| Compound | Symmetry | System | Functional | Volume per atom [Å³/atom] | lab value |
|---|---|---|---|---|---|
| CuPdTe3 | P-3m1 | - | r2SCAN+rVV10 | 24.3 | - |
| YIn2(BO3)3 | P-3c1 | - | r2SCAN meta-GGA | 10.9 | - |
| Ba2BiK2Sb | P-4m2 | under biaxial strain of -0.75% in the (100) plane | CHGNet 0.3.0+D3(BJ) (machine-learned potential) | 46.0 | - |
| CoIrLaO6 | P312 | under 4 GPa pressure | DFT (PBEsol) | 12.2 | - |
| Pb2Sn2Se3Te | Pmmm | - | r2SCAN meta-GGA | 29.6 | - |
| ScZr3Ru4 | Pmmm | - | r2SCAN meta-GGA | 17.1 | - |
| Ba2Zn5In3 | P-4m2 | - | r2SCAN meta-GGA | 24.8 | - |
| AgF6TlZr | P312 | - | r2SCAN meta-GGA | 19.6 | - |
| PbPd3 | Pm-3m | - | vdW-DF3-opt2 | 16.9 | volume = 16.16 Å³/atom (diffraction) |
| GaTh2 | I4/mcm | - | r2SCAN meta-GGA | 27.8 | volume = 27.75 Å³/atom (diffraction) |
| Al4As4GaP | Imm2 | under 1.5 GPa pressure | DFT-LDA | 21.4 | - |
| BClBrI | P21/m | +0.5% biaxial strain in the (010) plane | HSE06+D3 | 37.0 | - |
| A15 AlNb3 | - | under 3 GPa pressure | HSE06 hybrid DFT | 16.9 | - |
| InRbSiTe4 | P21/m | - | r2SCAN+rVV10 | 36.9 | - |
| CoPdTiZr | P4mm | - | r2SCAN meta-GGA | 15.8 | - |
| WNbMoAl | P4mm | - | optB88-vdW | 16.4 | - |